Calculated properties

3C-BaOsO$_{3}$ was studied in DFT (r2SCAN), where its energy above hull equals 96 meV/atom, its cohesive energy equals 5.64 eV/atom, its states at Fermi level equals 0.20 per eV per atom, its unenhanced Sommerfeld coefficient equals 2.40 mJ/(mol K²), its density equals 9.55 g/cm³ and its formation energy with spin-orbit coupling equals -1.917 eV/atom. Experimentally, it has a Sommerfeld coefficient of 16.8 mJ/(mol K²) (from the heat capacity, on a polycrystal).
Within PBEsol+DMFT, Zr$_{3}$V$_{2}$CN$_{4}$ (space group No. 156) is found to have an electronic heat capacity coefficient γ of 23.35 mJ/(mol K²).
Within PBEsol+DMFT, Fe$_{3}$RuP$_{4}$ (space group No. 5) is found to have an electronic heat capacity coefficient γ of 13.744 mJ/(mol K²).
Within DFT (r2SCAN), RhSb (space group No. 194) is found to have an energy above hull of 8 meV/atom, a cohesive energy of 4.51 eV/atom, a states at Fermi level of 0.43 per eV per atom, an unenhanced Sommerfeld coefficient of 2.04 mJ/(mol K²), a density of 9.73 g/cm³ and a formation energy with spin-orbit coupling of -0.508 eV/atom. Measurements on RhSb (Pnma) find a density of 10.27 g/cm³ (X-ray density).